First-principles data

- calcium tungsten oxide (CaWO4) (I4_1/amd, No. 141): PET-OMAD-S (machine-learned potential) lowest Γ-point phonon frequency excluding acoustic modes (imaginary reported as negative) 67.21 cm^-1, average linear CTE at room temperature 8.702 ppm/K, macroscopic Grüneisen parameter at room temperature 0.937, constant-pressure heat capacity (Cp) at room temperature 116.22 J/(mol K), absolute entropy at 298.15 K 144.60 J/(mol K); vs experimental value: CaWO4 (I41/a): heat capacity 113.23 J/(mol K) (298 K), standard entropy 126.4 J/(mol K) (298.15 K, evaluated compilation); CaWO4 (scheelite, I41/a): linear thermal expansion coefficient 14.1 10⁻⁶/K (polycrystal, 298 to 1123 K, dilatometry); CaWO4 (tetragonal, I41/a): Grüneisen parameter 1.177 (293 K, Hill average of single-crystal elastic constants)
- VIr3 (Pm-3m, No. 221): r²SCAN lowest Γ-point phonon frequency excluding acoustic modes (imaginary reported as negative) 120.0 cm^-1, average linear CTE at room temperature 6.869 ppm/K, macroscopic Grüneisen parameter at room temperature 2.517, constant-pressure heat capacity (Cp) at room temperature 97.44 J/(mol K), absolute entropy at 298.15 K 132.00 J/(mol K)
- rhombohedral barium titanium oxide (BaTiO3), at 16 GPa: PET-OMAD-S (machine-learned potential) lowest Γ-point phonon frequency excluding acoustic modes (imaginary reported as negative) 145.7 cm^-1, average linear CTE at room temperature 9.073 ppm/K, macroscopic Grüneisen parameter at room temperature 2.320, constant-pressure heat capacity (Cp) at room temperature 100.15 J/(mol K), absolute entropy at 298.15 K 97.35 J/(mol K); vs experimental value: BaTiO3 (P4mm) at ambient pressure: linear thermal expansion coefficient 6 10⁻⁶/K (273 to 323 K), heat capacity 24.49 cal/(mol K) (298 K), standard entropy 107.9 J/(mol K) (298 K); BaTiO3 (tetragonal perovskite, P4mm) at ambient pressure: Grüneisen parameter 1 (293 K)
- 4H-carborundum (SiC), initially P63mc: GGA-PBEsol lowest Γ-point phonon frequency excluding acoustic modes (imaginary reported as negative) 188.7 cm^-1, average linear CTE at room temperature 2.284 ppm/K, in-plane (⊥ c) coefficient of linear thermal expansion at room temperature 2.242 ppm/K, linear expansion coefficient α∥c at room temperature 2.369 ppm/K, macroscopic Grüneisen parameter at room temperature 0.694, constant-pressure heat capacity (Cp) at room temperature 27.32 J/(mol K); vs experimental value: linear thermal expansion coefficient 4 10⁻⁶/K (4H), linear thermal expansion coefficient 4.2 10⁻⁶/K (4H, in the basal plane), linear thermal expansion coefficient 4.68 10⁻⁶/K (4H, along c), heat capacity 27.6 J/(mol K) (4H, 298 K); SiC (phase not stated): Grüneisen parameter 0.76 (high-temperature value, thermal expansion)
- zirconium(IV) sulfide (ZrS2) (Fd-3m, No. 227): PET-OMAD-S (machine-learned potential) lowest Γ-point phonon frequency excluding acoustic modes (imaginary reported as negative) 57.29 cm^-1, average linear CTE at room temperature 7.783 ppm/K, macroscopic Grüneisen parameter at room temperature 0.582, constant-pressure heat capacity (Cp) at room temperature 68.19 J/(mol K), absolute entropy at 298.15 K 86.85 J/(mol K); vs experimental value: ZrS2 (P-3m1): linear thermal expansion coefficient 11.7 10⁻⁶/K (300 to 1273 K), heat capacity 68.8 J/(mol K) (298 K), standard entropy 18.7 cal/(mol K) (298 K)
- CaRh2P2 (I4/mmm, No. 139): GGA-PBEsol lowest Γ-point phonon frequency excluding acoustic modes (imaginary reported as negative) 98.31 cm^-1, average linear CTE at room temperature 11.29 ppm/K, macroscopic Grüneisen parameter at room temperature 2.058, constant-pressure heat capacity (Cp) at room temperature 116.80 J/(mol K), absolute entropy at 298.15 K 136.35 J/(mol K)
- InAl5Sb6 (R3, No. 146): PET-OMAD-S (machine-learned potential) lowest Γ-point phonon frequency excluding acoustic modes (imaginary reported as negative) 42.56 cm^-1, average linear CTE at room temperature 7.075 ppm/K, macroscopic Grüneisen parameter at room temperature 0.819, constant-pressure heat capacity (Cp) at room temperature 278.2 J/(mol K), absolute entropy at 298.15 K 426.2 J/(mol K)
- Sr3STe2 (P-3m1): GGA-PBEsol lowest Γ-point phonon frequency excluding acoustic modes (imaginary reported as negative) 67.18 cm^-1, average linear CTE at room temperature 15.10 ppm/K, in-plane (⊥ c) coefficient of linear thermal expansion at room temperature 15.84 ppm/K, linear expansion coefficient α∥c at room temperature 13.62 ppm/K, macroscopic Grüneisen parameter at room temperature 1.480, constant-pressure heat capacity (Cp) at room temperature 148.50 J/(mol K)
- wolframite InTaO4 (P2/c): GGA-PBEsol lowest Γ-point phonon frequency excluding acoustic modes (imaginary reported as negative) 106.2 cm^-1, average linear CTE at room temperature 3.890 ppm/K, macroscopic Grüneisen parameter at room temperature 0.807, constant-pressure heat capacity (Cp) at room temperature 114.66 J/(mol K), absolute entropy at 298.15 K 117.90 J/(mol K)
- ZrOSe (P4/nmm, No. 129): r²SCAN lowest Γ-point phonon frequency excluding acoustic modes (imaginary reported as negative) 147.8 cm^-1, average linear CTE at room temperature 9.888 ppm/K, in-plane (⊥ c) coefficient of linear thermal expansion at room temperature 6.646 ppm/K, linear expansion coefficient α∥c at room temperature 16.37 ppm/K, macroscopic Grüneisen parameter at room temperature 1.849, constant-pressure heat capacity (Cp) at room temperature 65.07 J/(mol K)
- ordered W0.75Mo0.25 (P4/mmm, No. 123): GGA-PBEsol lowest Γ-point phonon frequency excluding acoustic modes (imaginary reported as negative) 125.3 cm^-1, average linear CTE at room temperature 4.628 ppm/K, in-plane (⊥ c) coefficient of linear thermal expansion at room temperature 4.514 ppm/K, linear expansion coefficient α∥c at room temperature 4.857 ppm/K, macroscopic Grüneisen parameter at room temperature 1.723, constant-pressure heat capacity (Cp) at room temperature 24.03 J/(mol K)
- MgScCu2 (Fm-3m, No. 225): PET-OMAD-S (machine-learned potential) lowest Γ-point phonon frequency excluding acoustic modes (imaginary reported as negative) 100.9 cm^-1, average linear CTE at room temperature 16.73 ppm/K, macroscopic Grüneisen parameter at room temperature 1.670, constant-pressure heat capacity (Cp) at room temperature 96.00 J/(mol K), absolute entropy at 298.15 K 134.88 J/(mol K)
- Li2PtSb (F-43m, No. 216): PET-OMAD-S (machine-learned potential) lowest Γ-point phonon frequency excluding acoustic modes (imaginary reported as negative) 121.8 cm^-1, average linear CTE at room temperature 17.66 ppm/K, macroscopic Grüneisen parameter at room temperature 1.862, constant-pressure heat capacity (Cp) at room temperature 92.16 J/(mol K), absolute entropy at 298.15 K 127.24 J/(mol K)
- CuGe2P3 (Imm2, No. 44): r²SCAN lowest Γ-point phonon frequency excluding acoustic modes (imaginary reported as negative) 85.31 cm^-1, average linear CTE at room temperature 6.461 ppm/K, macroscopic Grüneisen parameter at room temperature 0.927, constant-pressure heat capacity (Cp) at room temperature 131.76 J/(mol K), absolute entropy at 298.15 K 157.08 J/(mol K); vs experimental value: CuGe2P3 (E1, F-43m): linear thermal expansion coefficient 8.21 10⁻⁶/K; CuGe2P3 (phase not stated): heat capacity 130 J/(mol K) (300 K)
- RhAl3 (Cmcm, No. 63): r²SCAN lowest Γ-point phonon frequency excluding acoustic modes (imaginary reported as negative) 130.0 cm^-1, average linear CTE at room temperature 11.70 ppm/K, macroscopic Grüneisen parameter at room temperature 1.963, constant-pressure heat capacity (Cp) at room temperature 91.60 J/(mol K), absolute entropy at 298.15 K 102.44 J/(mol K)
- GaAlO3 (R3c, No. 161): PET-OMAD-S (machine-learned potential) lowest Γ-point phonon frequency excluding acoustic modes (imaginary reported as negative) 192.0 cm^-1, average linear CTE at room temperature 6.643 ppm/K, macroscopic Grüneisen parameter at room temperature 1.386, constant-pressure heat capacity (Cp) at room temperature 88.95 J/(mol K), absolute entropy at 298.15 K 69.15 J/(mol K)